Cs2CuAs (space group Cmcm) by r2SCAN => density 4.80 g/cm³, energy above competing phases -28 meV/atom, cohesive energy 2.46 eV/atom
TiNiGa (space group P-62m) by r2SCAN => density 7.17 g/cm³, energy above competing phases -35 meV/atom, cohesive energy 4.64 eV/atom, states at Fermi level 0.53 per eV per atom
zincblende BeTe by r2SCAN (remark: without LO-TO splitting) => highest zone-center phonon frequency 455 cm-1; vs experiment: BeTe (F-43m): highest zone-centre phonon = 461 cm⁻¹ (film, Raman scattering)
rock-salt NaBr (space group Fm-3m), at 1 GPa by GW (G0W0 from PBE) => calculated smallest direct gap 6.711 eV; vs experiment: NaBr (Fm-3m) at ambient pressure: optical gap = 6.7 eV (lowest absorption peak)
ordered InTe0.5Se0.5 (space group R3m), free-standing 2D crystal, layer number N = 1 by PET-OMAD-S+D3(BJ) (machine-learned potential) => cleavage energy 0.50 J/m2
Bi2S3, free-standing 2D crystal, bilayer, parallel stacking, S over S by PET-OMat-S+D3(BJ) (machine-learned potential) => binding energy of the two layers 0.177 J/m²
Hf2NbC2N (space group P3m1) by PBE => volume 12.0 Å³/atom
Ca5Hg3O4Br8 (space group Pm) by r2SCAN+rVV10 => net magnetic moment 0.00 μB/atom
Ti4Ag7Ga5 (space group P4/mmm) by r2SCAN+rVV10, from the Fermi surface => mean plasma frequency 4.61 eV
Lu3ZnN (space group Pm-3m) by r2SCAN => volume 19.6 Å³/atom
Na4Mg3Nb2O10 (space group P1) by r2SCAN => density 3.81 g/cm³, energy above competing phases 65 meV/atom, cohesive energy 5.29 eV/atom
ordered Sn0.75Si0.25 (space group P-4m2) by r2SCAN (remark: doubtful: it includes the strain energy of another functional's geometry) => energy of mixing from Si and Sn in the Fd-3m structure 112.2 meV/atom